When orthorhombic TiW [Cmmm] is calculated with r²SCAN (remark: without LO-TO splitting), the top optical phonon is 285 cm⁻¹.
We ran r²SCAN's harmonic phonons, and in part a learned potential's expansion of a structure that it relaxed and DFT didn't on zircon-type ScAsO4 [I41/amd] and found that its zero-point shift of the gap, with r2SCAN's phonons is -642 meV, its shift of the gap at 300 K from the static crystal's, with r2SCAN's phonons is -787 meV and its change of the gap with temperature near 300 K, with r2SCAN's phonons is -0.972 meV/K.
When La2O3 [R-3c] is calculated with r²SCAN, the shear modulus (Hill average) is 41.91 GPa, the Young's modulus (Hill average) is 111.2 GPa, the energy relative to the P-3m1 structure is 50.17 meV/atom, the Poisson's ratio (Hill average) is 0.327 and the longitudinal speed of sound in a polycrystal is 5.141 km/s.
When monoclinic RaSr(O₂)₂ [C2/m] is calculated with r²SCAN shifted to the HSE06 gap, the refractive index at long wavelengths is 1.77, the electronic permittivity is 3.13, the refractive index at 589 nm is 1.79, the birefringence at long wavelengths is 0.138, the birefringence at 589 nm is 0.148 and the Abbe number is 46.
We ran r²SCAN+U on orthorhombic CaTi₂O₄ [Pnma] and found that its volume is 11 Å³ per atom. Experiment gives CaTi2O4 (Cmcm) a volume of 10.87 Å³/atom (diffraction).
We ran r²SCAN+rVV10 shifted to the HSE06 gap on orthorhombic BaAuScTe₃ [Pnma] and found that its calculated onset above band gap is 0.23 eV, its onset of direct absorption at 10 per μm is 2.11 eV, its direct absorption at 589 nm is 9.8 per μm and its efficiency of an ideal solar cell 0.5 μm thick by direct absorption is 20.8 %.
We ran r²SCAN+rVV10 on orthorhombic Rb₂CaPbSb₂ [Ibam] and found that its energy above hull is 27 meV/atom, its cohesive energy is 2.77 eV/atom, its density is 4.57 g/cm³ and its formation energy with spin-orbit coupling is -0.666 eV/atom.
When La2Au3Ga6 [P-62m] is calculated with r²SCAN, the states at Fermi level with spin-orbit coupling is 0.48 per eV per atom.
When rhombohedral Th₂SeI₂ [R3̄m] is calculated with r²SCAN+D4, the volume is 34 Å³ per atom.
When monoclinic Y₆GeAs₂Se₃ [C2/m] is calculated with r²SCAN, the states at the Fermi level is 0.28 per eV per atom.
We ran r²SCAN on rutile-type RuO₂(110) (top layer O, then Ru₂O₂) and found that its tensile surface stress averaged over directions is 1.2 N/m.
When triclinic Hf₂ON₂ [P1] is calculated with r²SCAN, the energy above hull is 6 meV/atom, the cohesive energy is 7.49 eV/atom, the density is 10.49 g/cm³ and the formation energy with spin-orbit coupling is -2.460 eV/atom.
When holes in cubic Li₄(BH₄)(NH₂)₃ [I2₁3] is calculated with r²SCAN + SOC (remark: The holes are so heavy that they may hop rather than move in bands, which the calculation assumes), the Seebeck coefficient at 600 K (doping 1e+18 per cm³) is 826 μV/K, the Seebeck coefficient at 600 K (doping 1e+19 per cm³) is 628 μV/K, the Seebeck coefficient at 600 K (doping 1e+20 per cm³) is 430 μV/K and the Seebeck coefficient at 600 K (doping 1e+21 per cm³) is 234 μV/K.
When Ba3NiNb2O9 [P-3m1] is calculated with r²SCAN+U, the shear modulus is 84.2 GPa, the Young's modulus is 213 GPa, the Poisson ratio is 0.26, the density is 6.51 g/cm³, the hydrostatic bulk modulus is 150 GPa and the universal anisotropy index is 0.13. Measurements on Ba3NiNb2O9 (P-3m1) find a density of 6.554 g/cm³ (1:2 ordered hexagonal perovskite, theoretical density from lattice parameters).
When rhombohedral Sr₄Au₇ [R3̄m] is calculated with r²SCAN+rVV10, the volume is 26 Å³ per atom.
We ran r²SCAN+U on trigonal AgCuNiF₆ [P3̄1c] and found that its mean phonon frequency (Ag) is 107 cm-1, its mean phonon frequency (Cu) is 262 cm-1, its mean phonon frequency (Ni) is 228 cm-1 and its mean phonon frequency (F) is 285 cm-1.
We ran r²SCAN on Ca3Au4In2Ga2 [P-3m1] (remark: metallic, and in good metals electrons carry most of the heat) and found that its bulk over shear modulus is 2.69, its longitudinal sound speed is 3.32 km/s, its transverse sound speed is 1.66 km/s, its mean sound speed is 1.86 km/s, its Debye temperature is 195 K and its minimum lattice thermal conductivity is 0.46 W/(m K).
We ran r²SCAN + SOC on holes in monoclinic NiP₂ (remark: The undoped crystal's own electrons and holes change the coefficient by 10 μV/K or more up to 10¹⁹ per cm³ at 600 K and up to 10²⁰ at 900 K, and the second set's often at heavier doping and lower temperature too. Those values, of which some even have their sign reversed, hang on the gap, and on giving electrons and holes the same relaxation time. r2SCAN usually makes a gap too narrow) and found that its highest power factor over relaxation time (300 K) is 46 ×10¹⁰ W/(m K² s), its highest power factor over relaxation time (600 K) is 81 ×10¹⁰ W/(m K² s) and its highest power factor over relaxation time (900 K) is 99 ×10¹⁰ W/(m K² s).
We ran r²SCAN on monoclinic Cs₂TeBrClF₄ [C2/c] and found that its volume is 28 Å³ per atom.
We ran r²SCAN+D3(BJ) on rhombohedral VS₂H [R3m] (+1% uniaxial strain along [1-100]) and found that its volume is 13 Å³ per atom.
We ran HSE06 + SOC on a GaSb/In₀.₉₃₇₅Al₀.₀₆₂₅As₀.₈₇₅Sb₀.₁₂₅ heterostructure, strained to GaSb (001) and found that its electron barrier from the first layer into the second is -0.792 eV, its hole barrier from the first layer into the second is 0.453 eV, its calculated first layer's gap is 0.589 eV and its calculated second layer's gap is 0.250 eV.
We ran r²SCAN on orthorhombic SrCuZn₃ [Cmcm] and found that its bulk modulus is 59 GPa.
We ran r²SCAN on rhombohedral Zr₂Co₃Sn₂(101̄1) [R3m] (top layer half a plane of Sn, then Zr) and found that its work function is 3.8 eV.
When BaPdP [P213] is calculated with r²SCAN, the states at the Fermi level is 0.31 per eV per atom.